{"compound": "TlCeCdBr6", "space_group": "No. 163", "method": "r2SCAN+U", "volume [Å³/atom]": 37.4}
{"compound": "NaTiSe4", "space_group": "No. 14", "method": "DFT (r2SCAN)", "volume [Å³/atom]": 24.8, "expt.": "volume = 23.86 Å³/atom (diffraction)"}
{"compound": "Cu2Ag6In", "space_group": "No. 71", "method": "DFT-PBEsol", "volume [Å³/atom]": 16.0}
{"compound": "Rb4K5As3", "space_group": "No. 12", "method": "r2SCAN+rVV10", "volume [Å³/atom]": 41.3}
{"compound": "KBa2CaHf3TaO12", "space_group": "No. 1", "method": "DFT (r2SCAN)", "volume [Å³/atom]": 13.9}
{"compound": "BiTeSe3", "space_group": "No. 11", "method": "r2SCAN+rVV10", "volume [Å³/atom]": 31.1}
{"compound": "TaCo2", "space_group": "No. 139", "method": "DFT (r2SCAN)", "volume [Å³/atom]": 13.3, "expt.": "TaCo2 (Fd-3m): volume = 12.59 Å³/atom (diffraction)"}
{"compound": "PdAg2Au", "space_group": "No. 216", "method": "DFT (r2SCAN)", "volume [Å³/atom]": 16.8}
{"compound": "Sc2ZrN", "space_group": "No. 71", "method": "DFT (r2SCAN)", "volume [Å³/atom]": 18.4}
{"compound": "Ni3Zn", "space_group": "No. 139", "method": "DFT (r2SCAN)", "volume [Å³/atom]": 11.0}
{"compound": "Mg2Pb3S3Se2", "space_group": "R-3m", "system": "+1% biaxial strain in the (10-10) plane", "method": "DFT (r2SCAN)", "volume [Å³/atom]": 24.4}
{"compound": "AgCoSe2", "space_group": "No. 122", "method": "MACE-MPA-0 (machine-learned potential)", "volume [Å³/atom]": 22.8}
{"compound": "NpCm2O6", "space_group": "No. 164", "method": "DFT (r2SCAN)", "volume [Å³/atom]": 13.6}
{"compound": "Co2Ni4Pt3", "space_group": "No. 12", "method": "EAM (force field)", "volume [Å³/atom]": 12.2}
{"compound": "VSb3(PO4)6", "space_group": "P1", "method": "r2SCAN+U", "volume [Å³/atom]": 13.1}
{"compound": "C8H2I4O4", "space_group": "No. 12", "system": "at 4.5 GPa", "method": "r2SCAN+D3(BJ)", "volume [Å³/atom]": 15.1}